## antifluorite Mg2Ge (Fm-3m, No. 225)
BEEF-vdW, with its ensemble's spread results
formation energy per atom: -0.24 eV per atom
experimental value: formation enthalpy -120 kJ/mol (most negative of the published measurements)

## rhombohedral Ti9C8 (R-3, No. 148)
r2SCAN results
density ρ: 4.77 g/cm^3
energy above the convex hull of competing phases: -6 meV per atom
cohesive energy: 7.05 eV per atom
density of states at the Fermi energy: 0.20 per eV per atom

## Sc3Mg4Al (Immm), (011) surface, ending in half a plane of Sc over Mg, Mg, Sc and Al
r2SCAN results
direction-averaged surface stress (tensile positive): 1.3 N/m

## LaAlGe2 (Cmcm)
r2SCAN results
real relative permittivity (n² − k²) at 633 nm: -0.03
imaginary part of the dielectric function at 633 nm: 23

## orthorhombic MnCoB2 (Pmc2_1, No. 26)
r2SCAN results
net spin moment: 0.58 μB/atom
experimental value: Co0.5Mn0.5B (alloy, Pnma): saturation moment per atom 0.4245 μB (VSM)

## trigonal SrPdRuO6 (P312, No. 149)
r2SCAN results
d(log moment)/d(log volume): 0.05
bulk modulus: 90.4 GPa

## double perovskite CaFeTi2O6
r2SCAN+U and HSE06 results
remark: has imaginary modes
high-frequency dielectric constant: 5.57
refractive index (RI): 2.36
double refraction: 0.026
reflectance R (hν < E_g): 0.164
optical polarizability: 15.3 Å³ per formula unit
largest ω_LO among the polar modes: 780 cm-1

## α-Al2O3
PBE0 results
calculated bandgap: 8.90 eV
experimental value: band gap 8.8 eV (α (sapphire))

## monoclinic Ba5Si2N6 (C2/m, No. 12)
HSE06 results
calculated minimum vertical gap between the valence and conduction bands: 2.09 eV
calculated SOC-corrected band gap: 1.97 eV

## NiPtCu8 (P4/m), +0.8% biaxial strain in the (001) plane
PBEsol results
cell volume per atom: 11.7 Å3/atom

## ordered Hf0.5Zr0.5O2 (P-1, No. 2), Co substitutional on Hf (CoHf)
HSE06 results
remark: further charges may be stable
double acceptor level (2-/-) above E_v: 1.94 eV
double acceptor level (2-/-) below E_c: 3.48 eV

## Tl (P63/mmc)
revPBE results
single-crystal elastic constant C33: 38.9 GPa
single-crystal elastic constant C44: 6.8 GPa
single-crystal elastic constant C66: 3.2 GPa
experimental value: C33 52.8 GPa (hexagonal, single crystal, 298 K, adiabatic), C44 7.2 GPa (α-Tl, hcp), C66 2.7 GPa (hexagonal, single crystal, 298 K)